Computed values

Within PET-OMAD-S+D3(BJ) (machine-learned potential), a two-dimensional crystal of Bi$_2$SeTe$_2$ (2L, parallel, top-layer Te over bottom-layer Se) is found to have an interlayer binding energy of the bilayer of 0.675 J/m².
Within r2SCAN+rVV10, FeOHF in P$\bar{3}$m1 is found to have a mean atomic volume of 10.4 A^3/atom.
Hf$_2$CO in R3m was studied in DFT-r2SCAN, where its crystallographic density D$_x$ equals 10.46 g/cc, its ⟨d$_{NN}$⟩ equals 2.098 angstrom, its length of lattice vector a equals 3.518 angstrom, its cell parameter along the c axis equals 17.10 angstrom and its mean distance d$_{avg}$ of the 4 nearest atoms from the O site equals 2.194 angstrom.
Within DFT-r2SCAN, CrCuSe$_2$ in R3m is found to have an E$_f$ of -0.58 eV atom⁻¹.
Na$_3$CsF$_4$ in Pm$\bar{3}$m was studied in DFT-PBEsol, where its mean high-frequency relative permittivity equals 2.082, its isotropically averaged refractive index n(λ → ∞) equals 1.443 and its birefringence Δn (n$_e$ − n$_o$) equals 0.000.
MnKRbF$_6$ in F$\bar{4}$3m was studied in r2SCAN+U, where its mean atomic volume equals 18.5 A^3/atom.
Within DFT-r2SCAN, double perovskite ReSr$_2$LiO$_6$ in Fm$\bar{3}$m is found to have a magnetization M of 0.00 Bohr magnetons per atom.
Within r2SCAN, for the best-conducting or the mean polarisation, Pd$_2$Ca$_2$Ge in Fdd2 is found to have a lowest plasmon energy for the electric field along the most conductive direction or averaged over directions of 10.82 eV.
Within DFT-PBEsol, AlB2-type TaB2 in P6/mmm is found to have a lowest zone-centre optic mode frequency (negative when imaginary) of 412.3 cm^-1, a 300 K lattice-scattering resistivity in the basal plane of 9.556 μΩ-cm, a phonon-induced electrical resistivity in the c direction at room temperature of 9.463 μΩ-cm, a dimensionless electron–phonon coupling λ$_{el}$-ph of 0.865 and an electronic mean free path at room temperature of 6.610 nm. Experiment gives TaB2 (P6/mmm) a resistivity of 14 μΩ cm (298 K, probably sintered sample) and a resistivity of 14 μΩ cm (295 K, handbook value).
TiCl$_3$ in P$\bar{1}$ was studied in r2SCAN+U, where its crystallographic density D$_x$ equals 2.23 g/cc and its formation energy with respect to competing phases equals 147 meV atom⁻¹. In the lab, TiCl3 (hexagonal) shows a density of 2.64 g/cm³ (298 K).
HfOBr$_2$ in Immm was studied in r2SCAN+rVV10, where its E$_f$ equals -2.26 eV atom⁻¹.
Within DFT-r2SCAN, RbLiHfF6 in Pnma is found to have a mean atomic volume of 15.7 A^3/atom.